First-principles data

Q: What does DFT (r2SCAN) give for the (110) surface of In3CrO6 (Ia-3)?
A: The surface energy is 1.39 J/m2.

Q: What does DFT (r2SCAN) give for Ca3Pd4Bi2As2 (P-3m1)?
A: The interband ε2 (3 eV) is 9.4 and the interband ε2 (5 eV) is 7.5.

Q: What does hybrid DFT (HSE06) give for silver vanadium fluoride (Ag7VF12) (R-3, rhombohedral)?
A: The calculated least direct gap is 0.92 eV.

Q: What does DFT (r2SCAN) give for CaAu4Ga4 intermetallic (P42/nmc, tetragonal)?
A: The volume is 19.6 Å³/atom.

Experimentally, RhSb3 (Im-3) has a volume of 24.59 Å³/atom (diffraction).
Task: estimate the BLYP result for skutterudite rhodium triantimonide.
Answer: volume 27.4 Å³/atom

Q: What does DFT (r2SCAN) give for scandium cobalt germanide (ScCo4Ge2) (P42/mnm, tetragonal)?
A: The mean Bader charge (Sc) is 1.58 e, the mean Bader charge (Co) is -0.10 e and the mean Bader charge (Ge) is -0.60 e.

Q: What does r²SCAN shifted to the HSE06 gap give for BK3O12S3 (Ibca, orthorhombic)?
A: The onset of direct absorption at 1 per μm is 8.68 eV, the calculated onset above band gap is 1.38 eV, the onset of direct absorption at 10 per μm is 9.51 eV, the direct absorption at 589 nm is 0.00 per μm and the efficiency of an ideal solar cell 0.5 μm thick by direct absorption is 0.0 %.

Task: estimate the r²SCAN+U result for lithium manganese fluoride (Li2Mn3F8) (P-1, triclinic).
Answer: effective density of valence states at 300 K 6.6e+20 per cm³, distance to the next valence band of its spin 0.16 eV and distance to the valence top of the other spin 0.24 eV

Task: estimate the DFT (r2SCAN) result for SrLa2Zn2Ga2 (R-3m).
Answer: resistivity times mean free path along worst axis 111 ×10⁻¹⁶ Ω m²

Q: What does r²SCAN+rVV10 give for C12H8CuN5S2 (P-1, triclinic)?
A: The elastic constant (C44) is 9.8 GPa, the elastic constant (C55) is 4.8 GPa, the elastic constant (C66) is 2.9 GPa, the elastic constant (C14) is 2.2 GPa, the elastic constant (C15) is -0.1 GPa and the elastic constant (C16) is -1.5 GPa.

Q: What does DFT (r2SCAN) give for Ge6Si3Sn (Cm, monoclinic)?
A: The hole mass (harmonic mean over directions) is 0.114 m_e, the highest zone-centre vibration of the computed cell is 399.7 cm⁻¹ and the energy of mixing from SnGe9 and SnSi9 in the Imm2 structure is 13.05 meV/atom.

Task: estimate the hybrid DFT (HSE06) result for Ce2Cl2O7Ta2 (C2/m, monoclinic).
Answer: calculated band gap 2.56 eV